Calculated properties

hybrid DFT (HSE06) run on scacchite (MnCl2) (R-3m) finished: computed band gap E_g = 4.67 eV
HSE06 + SOC run on triclinic FeSi4P4 (#1), electrons finished: thermoelectric power (TEP) at 300 K with doping of 1e+18 per cubic centimetre = -472 uV/K, thermoelectric power (TEP) at 300 K with doping of 1e+19 per cubic centimetre = -278 uV/K, thermoelectric power (TEP) at 300 K with doping of 1e+20 per cubic centimetre = -122 uV/K, thermoelectric power (TEP) at 300 K with doping of 1e+21 per cubic centimetre = -33 uV/K
r2SCAN+rVV10 run on Ba4AgAsI2 (P2/m) finished: average volume per atom = 41.3 Å³ per atom
r2SCAN with HSE06 band edges run on orthorhombic BaMgO2 (#63), Mg-on-Ba antisite, at the allowed chemical potentials that minimize its formation energy finished: ΔH_f (E_F = E_VBM + E_g/2) = 2.03 eV
r2SCAN+rVV10 run on Sr8AsP3Cl4 (R-3m) finished: enthalpy of formation = -1.98 eV/atom
r2SCAN with HSE06 band edges run on monoclinic Ca2Bi2O5 (#14), Bi vacancy, at the allowed chemical potentials that minimize its formation energy (remark: By its imaginary polar vibration the perfect crystal would distort at 0 K, and these numbers are for the undistorted form) finished: defect formation energy at the valence band maximum (q = +1) = 2.44 eV, defect formation energy at the valence band maximum (q = -1) = 3.17 eV, defect formation energy at the valence band maximum (q = -2) = 3.83 eV, defect formation energy at the valence band maximum (q = -3) = 4.89 eV
DFT (r2SCAN) run on triclinic Ba2CuMgSb2F14 (#2) finished: enthalpy of formation = -3.06 eV/atom
DFT (r2SCAN) run on Ag3OsBr2F6 (C2/m) finished: m_e* (DOS) = 23 m_0, effective density of states in the conduction band at 300 K = 2.8e+21 per cm³, energy offset of the next same-spin conduction band = 0.00 eV, m_h* = 1.6 m_0, density of states effective mass of holes = 2.2 m_0, N_V (300 K) = 8e+19 per cm³
r2SCAN+rVV10 run on Na2BaNpBr8 (P2/m) finished: magnetic moment per atom = 0.00 μ_B/atom
vdW-DF2 run on rhombohedral ordered Cd0.25Hg0.75S0.5Te0.5 (#160) finished: lowest optical-branch frequency at the BZ center (negative for an imaginary mode) = 14.38 cm-1
DFT (r2SCAN) run on orthorhombic SrAlON (#29) finished: principal EFG component V_zz at the N site = 1.40 ×10²¹ V/m², N-site field-gradient asymmetry parameter = 0.93, absolute value of eQV_zz/h at the nitrogen nucleus = 0.690 MHz, highest NQR transition frequency for N = 0.678 MHz
hybrid DFT (HSE06) run on orthorhombic Au2O3 (#43), interstitial H atom (remark: further charges may be stable) finished: (+/0) CTL above the VBM = 1.77 eV, (+/0) CTL below the CBM = 0.74 eV
PBEsol+DMFT run on gamma-TiCu, -1.5% biaxial strain parallel to (110) finished: maximum long-time d-shell magnetic moment in the paramagnetic phase = 0.108 μ_B, maximum instantaneous local moment of a d shell = 1.665 μ_B, quasi-particle mass in units of the bare band mass = 1.134
DFT (r2SCAN) run on cubic PdAsS (#198), substitutional Br on the S site, 1 out of 8 finished: N(E) within ~0.4 eV of E_F = 0.374 states/eV per atom
HSE06 + SOC run on tetragonal VN (#109), electrons finished: maximum PF/τ at 300 K = 22 ×10¹⁰ W/(m K² s), maximum PF/τ at 600 K = 73 ×10¹⁰ W/(m K² s), maximum PF/τ at 900 K = 120 ×10¹⁰ W/(m K² s)
r2SCAN+rVV10 run on 80.2In2O3–19.8WO3 glass (mol%) (remark: a learned potential made the glass) finished: specific heat capacity in the harmonic approximation at 500 K = 0.404 J/g·K, specific heat capacity in the harmonic approximation at 600 K = 0.416 J/g·K
DFT (r2SCAN) run on Y2Ni2Si3 (Cmcm) finished: bare Drude plasma energy = 2.35 eV, minimum Drude plasma frequency over polarization directions = 1.92 eV, first (lowest) plasmon energy = 16.59 eV, solar absorptance of an opaque sample = 49 %, visible light transmittance of a 10 nm film = 24 %, hyperbolic bandwidth = 0.00 eV
hybrid DFT (HSE06) run on orthorhombic Ce5C2Br9 (#62) finished: largest sphere-integrated Ce moment magnitude = 0.96 μ_B
DFT (r2SCAN) run on (0 0 1)-oriented orthorhombic CaY2O4 surface (#62) finished: E_surf = 0.92 J/m²
hybrid DFT (HSE06) run on triclinic KIn2TiCl6 (#2) finished: largest sphere-integrated Ti moment magnitude = 0.82 μ_B
DFT (r2SCAN) run on orthorhombic PtCu2Zn (#59) finished: occupation n_5d per Pt atom = 9.3, occupied Pt 5d band centre relative to E_F = -3.40 eV, occupation n_3d per Cu atom = 9.8, occupied Cu 3d band centre relative to E_F = -2.84 eV, occupation n_3d per Zn atom = 10, occupied Zn 3d band centre relative to E_F = -7.52 eV
vdW-DF2 run on Ti2GeC MAX phase (#194) finished: average volume per atom = 14.3 Å³ per atom
r2SCAN+rVV10 run on monoclinic PaCl5 (#15) finished: average volume per atom = 29.9 Å³ per atom [expt.: volume = 30.38 Å³/atom (diffraction)]
r2SCAN+U+rVV10 run on monoclinic FeTe2O5Cl (#14) finished: energy above the ground-state hull = 5 meV/atom, D_calc = 4.93 g cm⁻³, DFT+SOC formation energy = -1.253 eV/atom